crystal & space group & theory & remark & net moment [μB per atom] & experimental value \\
\hline
C4H10Cl4NbS2 & P21 & r2SCAN+rVV10 & - & 0.05 & - \\
V3Se4 & No. 12 & r2SCAN & - & 0.00 & - \\
HgMoO4 & No. 15 & r2SCAN+rVV10 & - & 0.00 & - \\
Ni2MnIn & No. 225 & r2SCAN+rVV10 & - & 1.20 & saturation moment per atom = 1.143 μB (low-temperature magnetization) \\
Sr2RhZrO6 & No. 12 & r2SCAN & - & 0.10 & - \\
MgY5Mn3Ni3 & No. 44 & HISS & - & 1.17 & - \\
Cu3BrCl3 & P63/m & r2SCAN+rVV10 & - & 0.06 & - \\
Na2LiMoCl6 & No. 146 & r2SCAN+U & - & 0.30 & - \\
Gd3UO4Br4 & No. 38 & r2SCAN+rVV10 & - & 0.00 & - \\
CuScS2 & No. 156 & r2SCAN+rVV10 & - & 0.00 & - \\
spinel HgCr2S4 & - & OFR2 & - & 0.86 & saturation moment per atom = 0.8571 μB (2 K, SQUID magnetometry) \\
Sr4Re6O19 & Pn-3 & r2SCAN & the magnetic order is undecided & 0.00 & - \\
orthorhombic MnP & No. 62 & r2SCAN & - & 0.00 & net moment = 0.645 μB/atom (roughly, in the ferromagnetic phase, which becomes helical below 50 K) \\
Fr3LiIrO4 & C2/c & r2SCAN & - & 0.00 & - \\
C4N4Te & P212121 & r2SCAN+rVV10 & - & 0.00 & - \\
NdIrSi3 & No. 107 & HISS & - & 0.60 & - \\